crystal & space group & system & method & remark & result & expt. \\
\hline
BaPb$_{3}$(0001) slab & #166 & 14.2 Å thick film & GGA-PBEsol & - & theoretical band gap 0.0 eV & bulk BaPb3 (R-3m): band gap = 0 eV (a metal, no gap) \\
La3Au4Ga7 & C2/m & - & r²SCAN & - & plasma frequency 3.51 eV; rms Fermi velocity 5.19 ×10⁵ m/s; resistivity times mean free path 22.1 ×10⁻¹⁶ Ω m²; lowest plasma frequency 2.91 eV; highest plasma frequency 4.01 eV; resistivity times mean free path along best axis 16.1 ×10⁻¹⁶ Ω m² & - \\
a-Al$_{0.89}$Ba$_{0.11}$O$_{0.678}$N$_{0.511}$ & - & - & r2SCAN+rVV10 & a learned potential made the glass; this method failed its lab check; its conductivities tend to be low & Allen-Feldman thermal conductivity at 300 K 1.15 W/(m K); thermal diffusivity at 300 K 0.515 mm²/s & - \\
Sc3Fe & Cmcm & - & r²SCAN & metallic, and in good metals electrons carry most of the heat & bulk over shear modulus 1.72; longitudinal sound speed 5.33 km/s; transverse sound speed 3.05 km/s; mean sound speed 3.39 km/s; Debye temperature 367 K; minimum lattice thermal conductivity 0.84 W/(m K) & Fe0.25Sc0.75 (alloy, amorphous): Debye temperature = 276 K (film, 298 K, Fe-projected, from Lamb-Mössbauer f-factor at room temperature, NRIXS) \\
Pb$_{6}$S$_{4}$SeTe & #8 & Br on the S site (site 4 of 4), substitution level 1/12 & r2SCAN+rVV10 & - & substitution energy 0.0 eV & - \\
AsBe$_{2}$P$_{3}$Si$_{2}$ & #5 & Nb on the Si site & r2SCAN with HSE06 band edges & - & transition level above valence band (+1/0) 0.64 eV; transition level below conduction band (+1/0) 1.04 eV; transition level above valence band (0/-1) 1.46 eV; transition level below conduction band (0/-1) 0.22 eV & - \\
In$_{2}$SSe$_{3}$Zn & #1 & - & r2SCAN+SOC & - & undoped conductivity over relaxation time (900 K) 0.00041 ×10¹⁸ per Ω m s & - \\
KNaNdTaO5 & P4/nmm & - & r²SCAN & - & formation energy -3.0 eV/atom & - \\
Ga2AlAsN2 & C2221 & - & GGA-PBEsol & doubtful & static dielectric constant 14 & - \\
CuNb$_{3}$O$_{8}$ & #14 & - & r²SCAN & - & shear modulus 55.0 GPa; Young's modulus 146 GPa; Poisson ratio 0.33; density 5.63 g/cm³; hydrostatic bulk modulus 138 GPa; universal anisotropy index 0.14 & - \\
N$_{2}$SSbTi$_{4}$ & #187 & - & optB88-vdW & - & formation energy -1.5 eV/atom & - \\
amorphous Ge20Sb12Se68 & - & - & r2SCAN+rVV10 & a learned potential made the glass & density 4.46 g/cm³ & - \\